Simulation summary

B₃AlP₃As in Amm2, at 4.5 GPa | WC | cell volume per atom: 13.8 Å³ per atom
Fe₃Si₄ in C2/m | DFT (PBEsol) | cell volume per atom: 12.4 Å³ per atom
RbLi₂PuI₆ in R3 | r2SCAN+rVV10 | cell volume per atom: 38.2 Å³ per atom
Ba12Sr3Ca in P4/mmm | DFT (r2SCAN) | cell volume per atom: 63.9 Å³ per atom
Rb₂CeSe₃ in C2/m | r2SCAN+rVV10 | cell volume per atom: 33.5 Å³ per atom
Pd2Ni2Zn3 in R-3m | DFT (PBEsol) | cell volume per atom: 12.7 Å³ per atom
In₃Ga₅Se₅S₃ in P3m1 | rev-vdW-DF2 | cell volume per atom: 25.5 Å³ per atom
Sr₃CaO₄ in Pm3̄m | DFT (r2SCAN) | cell volume per atom: 16.5 Å³ per atom
Tl₃Ce₂SnS₆ in C2/m | r2SCAN+rVV10 | cell volume per atom: 27.2 Å³ per atom
Ir4Sb4TeS3 in R3 | DFT (r2SCAN) | cell volume per atom: 19.7 Å³ per atom
SO₂ in Aea2, at 2 GPa | r2SCAN+D4 | cell volume per atom: 15.1 Å³ per atom; vs measured: SO2 (Aea2) at ambient pressure: volume = 18.45 Å³/atom (143 K, diffraction)
TaPt₈ in I4/mmm, uniaxially strained by +0.8% along [100] | r2SCAN+D3(BJ)-ATM | cell volume per atom: 15.4 Å³ per atom
YNi₂Zn in Pmma | PET-OMat-S (machine-learned potential) | cell volume per atom: 16.1 Å³ per atom
Cu in R3̄m | AM05 | cell volume per atom: 11.2 Å³ per atom; vs measured: Cu (Fm-3m): volume = 11.50 Å³/atom (diffraction)
AgTaBr₆ in C2/m | r2SCAN+rVV10 | cell volume per atom: 29.5 Å³ per atom
L10 TiIr, uniaxially strained by +0.8% along [110] | DFT (PBEsol) | cell volume per atom: 14.6 Å³ per atom; vs measured: unstrained TiIr (P4/mmm): volume = 15.21 Å³/atom (diffraction)
RbAuI2Br in C2/m | r2SCAN+rVV10 | cell volume per atom: 36.9 Å³ per atom
CsCl-type BaTe, ε_biax = -1.5% in the (001) plane | PET-OMAD-S (machine-learned potential) | cell volume per atom: 35.5 Å³ per atom; vs measured: unstrained BaTe (Fm-3m): volume = 42.62 Å³/atom (diffraction)
ScP in P6̄m2 | DFT (r2SCAN) | cell volume per atom: 19.6 Å³ per atom; vs measured: ScP (Fm-3m): volume = 18.74 Å³/atom (diffraction)
Mg₃Ir₂Ga₇ in C2/c | DFT (r2SCAN) | cell volume per atom: 17.5 Å³ per atom
HfZrTiTe₆ in P3m1 | r2SCAN+D3(BJ) | cell volume per atom: 29.4 Å³ per atom
Y₄Mg₃Rh₂ in P2/m | DFT (r2SCAN) | cell volume per atom: 24.9 Å³ per atom
Zr₈Pd₃In in P4/mmm | DFT (r2SCAN) | cell volume per atom: 20.7 Å³ per atom
Y₃FeTe in P2₁/m | r2SCAN+rVV10 | cell volume per atom: 26.3 Å³ per atom